At the EAM (force field) level, tetragonal NiPtCoFe3 [P4mm, no. 99] (remark: doubtful: it relaxed to a cell whose proportions differ from the given one's by over 8%; without LO-TO splitting) shows a top zone-centre optical mode of 284 cm-1.
At the optB88-vdW level, cubic SnCuAgTi [F-43m, no. 216] (remark: without LO-TO splitting) shows a top zone-centre optical mode of 168 cm-1.
At the PET-OMAD-S (machine-learned potential) level, trigonal ordered W1.5Mo0.5AlC [P3m1, no. 156] (remark: without LO-TO splitting) shows a top zone-centre optical mode of 673 cm-1.
At the r²SCAN level, BaSr2TiSn2O9 [P3m1] (remark: without LO-TO splitting) shows a top zone-centre optical mode of 807 cm-1.
At the GGA-PBEsol level, WNbGe2 [P-6m2] (remark: without LO-TO splitting) shows a top zone-centre optical mode of 300 cm-1.
According to r²SCAN, CdMgSSe [P-4m2] (remark: without LO-TO splitting) has a top zone-centre optical mode of 353 cm-1.
At the PET-OMat-S (machine-learned potential) level, tetragonal ZnFe2Y3 [P4/mmm, no. 123] (remark: without LO-TO splitting) shows a top zone-centre optical mode of 176 cm-1.
According to r²SCAN+U, LuV2O6 [P-1] (remark: without LO-TO splitting) has a top zone-centre optical mode of 880 cm-1.
According to r²SCAN, orthorhombic cobalt monophosphide (remark: without LO-TO splitting) has a top zone-centre optical mode of 446 cm-1.
At the BEEF-vdW level, L10 PtCo [P4/mmm, no. 123] (under uniaxial strain of +2.4% in the [110] direction) (remark: without LO-TO splitting) shows a top zone-centre optical mode of 202 cm-1.
At the r²SCAN level, hexagonal SnCu3 [P63/mmc, no. 194] ([1-100], [11-20] shear strain component = +0.75%) (remark: without LO-TO splitting) shows a top zone-centre optical mode of 224 cm-1.
At the r²SCAN+rVV10 level, orthorhombic germanium selenide (remark: without LO-TO splitting) shows a top zone-centre optical mode of 235 cm-1. Measurements on GeSe (gamma, hexagonal layered, P63mc) find a highest zone-centre phonon of 269 cm⁻¹ (Raman spectroscopy).